* triclinic disilver dimolybdate, oxygen interstitial (O(i)): r²SCAN with HSE06 band edges N_unpaired (q = +1) 1, N_unpaired (q = 0) 0.00, N_unpaired (q = -2) 0.00
* NiIn (P63/mmc): r²SCAN+rVV10 calculated band-gap energy 0.0 eV
* K3La3O8Pt (No. 166): r2SCAN hole effective mass in the ab plane 1.9 m_0, hole effective mass along the c axis 4.3 m_0
* TaGa (P21/m): PBEsol mean density of states in a window of roughly ±0.4 eV centred on EF 0.266 states/eV per atom, maximum zone-centre phonon frequency ω_max of the modelled cell 303.0 cm^-1
* manganous bromide (MnBr2) (No. 12): LDA calculated band-gap energy 1.8 eV [experiment: MnBr2 (P-3m1): band gap = 5.1 eV (film, 2 layers, 1.7 K, scanning tunnelling spectroscopy)]
* B4BaRu4 (No. 86): r2SCAN avg. Im ε_inter for λ from 800 to 2500 nm 29
* Pb2Pd(SeO3)2Cl2 (P21/c): r2SCAN εs 14
* AgBa4Zn3 (No. 25), (001)-oriented surface, terminated by Ba over Ag: r2SCAN work function φ 2.1 eV